{"formula": "orthorhombic NiCu", "sg": "Pmmn", "xc": "r²SCAN", "largest local spin moment inside an integration sphere [μB]": 0.59}
{"formula": "monoclinic NbP4O12", "sg": "C2/c", "xc": "r²SCAN", "largest local spin moment inside an integration sphere [μB]": 0.47}
{"formula": "cubic VSn4", "sg": "Im-3m", "xc": "r²SCAN", "largest local spin moment inside an integration sphere [μB]": 2.00}
{"formula": "trigonal Mn5S6", "sg": "P-31c", "xc": "r²SCAN", "largest local spin moment inside an integration sphere [μB]": 4.11, "altermagnetic stabilisation energy, min E_other − min EAM [meV per magnetic atom]": -25}
{"formula": "tetragonal VCrIr2", "sg": "P4/mmm", "xc": "r²SCAN", "largest local spin moment inside an integration sphere [μB]": 2.55}
{"formula": "cubic Cs2NaCuF6", "sg": "Fm-3m", "xc": "r²SCAN", "largest local spin moment inside an integration sphere [μB]": 1.21}
{"formula": "monoclinic Sr11Os4O24", "sg": "C2/c", "xc": "r²SCAN", "largest local spin moment inside an integration sphere [μB]": 0.82, "mean spin-splitting energy over the uppermost 1 eV of the occupied bands [eV]": 0.015, "mean spin-splitting energy over the first 1 eV of the unoccupied bands [eV]": 0.014}
{"formula": "monoclinic MgFeF5", "sg": "P2_1/c", "xc": "r²SCAN+U", "largest local spin moment inside an integration sphere [μB]": 4.03, "altermagnetic stabilisation energy, min E_other − min EAM [meV per magnetic atom]": -0.6}
{"formula": "monoclinic CrFe2SnC", "sg": "C2/m", "xc": "r²SCAN", "largest local spin moment inside an integration sphere [μB]": 2.40}
{"formula": "tetragonal YScMn2Si2", "sg": "P4mm", "xc": "r²SCAN", "largest local spin moment inside an integration sphere [μB]": 3.44, "mean spin-splitting energy over the uppermost 1 eV of the occupied bands [eV]": 0.044, "mean spin-splitting energy over the first 1 eV of the unoccupied bands [eV]": 0.053, "maximum current spin polarization [%]": 31, "altermagnetic stabilisation energy, min E_other − min EAM [meV per magnetic atom]": 16}
{"formula": "CaBe2Ge2-type CeIr2Si2", "xc": "r²SCAN", "largest local spin moment inside an integration sphere [μB]": 0.65}
{"formula": "hexagonal Sc10Sn3As3", "sg": "P-62m", "xc": "r²SCAN", "largest local spin moment inside an integration sphere [μB]": 0.17, "mean spin-splitting energy over the uppermost 1 eV of the occupied bands [eV]": 0.002, "mean spin-splitting energy over the first 1 eV of the unoccupied bands [eV]": 0.006, "maximum current spin polarization [%]": 0.0}
{"formula": "monoclinic K3LiRhO4", "sg": "C2/c", "xc": "r²SCAN", "largest local spin moment inside an integration sphere [μB]": 1.34, "altermagnetic stabilisation energy, min E_other − min EAM [meV per magnetic atom]": -0.8}
{"formula": "ZrVO4", "sg": "C2/m", "xc": "r²SCAN+U", "largest local spin moment inside an integration sphere [μB]": 0.74}
{"formula": "tetragonal NpCuPO", "sg": "P4/nmm", "xc": "r²SCAN", "largest local spin moment inside an integration sphere [μB]": 2.81}
{"formula": "hexagonal caesium manganese bromide", "sg": "P6_3/mmc", "xc": "r²SCAN+U+rVV10", "largest local spin moment inside an integration sphere [μB]": 4.54, "altermagnetic stabilisation energy, min E_other − min EAM [meV per magnetic atom]": -0.3, "experiment": "ordered moment 3.3 μB (for Mn, extrapolated to 0 K, by neutron scattering)"}